Calculated properties

Task: estimate the DFT (LDA) result for CsMgSb (P4/nmm).
Answer: formation energy -0.7 eV/atom

Q: What does r2SCAN+SOC give for the (10-10) surface of Ta4Nb5 (P-3m1) (12.0 Å film)?
A: The density of states within about 0.2 eV of the Fermi level is 1.271 states/eV per atom.

Task: estimate the r2SCAN+rVV10 result for GaBa2AsTe5 (#62).
Answer: bulk over shear modulus 1.73, longitudinal sound speed 2.87 km/s, transverse sound speed 1.64 km/s, mean sound speed 1.82 km/s, Debye temperature 166 K and minimum lattice thermal conductivity 0.32 W/(m K)

Task: estimate the DFT (r2SCAN) result for Pd4Mn3Ge (#139).
Answer: reflectance (450 nm) 55 %, reflectance (550 nm) 54 %, reflectance (633 nm) 57 % and reflectance (650 nm) 58 %

Q: What does r2SCAN+rVV10 give for BaAgP (P63/mmc) (at 300 K)?
A: The cubic forces at classical thermal displacements percent of harmonic is 21, the four phonon percent of heat carrying phonons scattering is 13 and the tunnelling percent of conductivity is 2.

Q: What does DFT (PBEsol) give for AgAuCaBa (#38) (remark: without LO-TO splitting)?
A: The highest zone-center phonon frequency is 151 cm-1.

Task: estimate the r2SCAN+D3(BJ) result for YOCl (R-3m).
Answer: formation energy -3.5 eV/atom
When YOCl (P4/nmm) is measured, the formation enthalpy is -1005 kJ/mol, or -3.472 eV/atom (powder, 298 K, solution calorimetry in 4 N HCl).

Q: What does DFT (r2SCAN) give for the (100) surface of Ti8In (I4/mmm) (17.7 Å film)?
A: The surface energy is 2.3 J/m2.

Task: estimate the r2SCAN+rVV10 result for Hg2AgCs2Br8 (#12).
Answer: electrons per atom (filled shells, Br 4p) 5.5 and band centre from the Fermi level (filled shells, Br 4p) -2.38 eV

Q: What does rev-vdW-DF2 give for a sheet of Sb2SSe2 (two layers, turned 180°, Se over S)?
A: The theoretical smallest direct gap is 0.400 eV.

Task: estimate the r2SCAN+rVV10 result for UNa2O4 (#10).
Answer: net magnetic moment 0.0 μB/atom

Task: estimate the DFT (r2SCAN) result for MgSiO3 post-perovskite (#63) (at 300 K).
Answer: lattice thermal conductivity within one 100 nm grain (a) 20 W/(m K), lattice thermal conductivity within one 100 nm grain (b) 5.7 W/(m K) and lattice thermal conductivity within one 100 nm grain (c) 12 W/(m K)